DFT results

SiW (space group P-6m2)
functional: Boltzmann transport with scattering in proportion to the density of states (r²SCAN's bands fitted to HSE06's, with spin-orbit coupling)
Seebeck coefficient S at 600 K and zero doping for a scattering rate proportional to the density of states: 2 μV/K
Seebeck coefficient at 600 K and an electron concentration of 10²⁰ cm⁻³ with a scattering rate proportional to the density of states: 1 μV/K
thermoelectric power for 10²⁰ holes/cm³ at 600 K in the DOS scattering model: 2 μV/K

EuPO4 (space group P21/c)
functional: BEEF-vdW
E_f: -2.7 eV atom⁻¹
measured: formation enthalpy -1870 kJ/mol, or -3.231 eV/atom (powder, 298 K, oxide melt solution calorimetry)

Ti2ZnN (space group R-3m)
functional: r2SCAN
interband contribution to ε_2 at 0.5 eV: 12
interband contribution to ε_2 at 0.75 eV: 27
interband contribution to ε_2 at 1 eV: 31
interband contribution to ε_2 at 1.25 eV: 32
interband contribution to ε_2 at 1.5 eV: 27
interband contribution to ε_2 at 2 eV: 22

amorphous HfAl2O5, B on Al's site, mean over sites, Fermi level at the valence band's top, against α-rhombohedral B and fcc Al
functional: r2SCAN
remark: the same calculation in HSE06 failed its lab check; a learned potential made the glass
formation energy for q = +1: 1.82 eV
formation energy for q = 0: 1.93 eV
formation energy for q = -1: 6.28 eV